First-principles data

trigonal InTeBr (P3m1, no. 156) by r2SCAN+rVV10 → average volume per atom 36.9 Å3/atom; vs lab value: InTeBr (P21/c): volume = 34.31 Å³/atom (diffraction)
cubic ordered Al0.125In0.125Ga0.75Sb (F-43m, no. 216), +2% biaxial strain in the (110) plane by DFT (PBE) → average volume per atom 31.8 Å3/atom
KBiS2 (R-3m) by PET-MAD-S 1.6 (machine-learned potential) → average volume per atom 27.4 Å3/atom; vs lab value: volume = 27.18 Å³/atom (293 K, diffraction)
α-CrO(OH) (R3m, no. 160) by HSE06+D3 → average volume per atom 8.5 Å3/atom; vs lab value: volume = 8.56 Å³/atom (300 K, diffraction)
orthorhombic InTeCl (Pnnm, no. 58) by optB86b-vdW → average volume per atom 31.9 Å3/atom
La8Bi3I8 (P-3m1) by r2SCAN meta-GGA → average volume per atom 42.5 Å3/atom
tetragonal Cd2GeS4 (I-42m, no. 121) by r2SCAN+rVV10 → average volume per atom 24.8 Å3/atom
cubic V6GaSn (F4_132, no. 210) by DFT (PBE) → average volume per atom 14.5 Å3/atom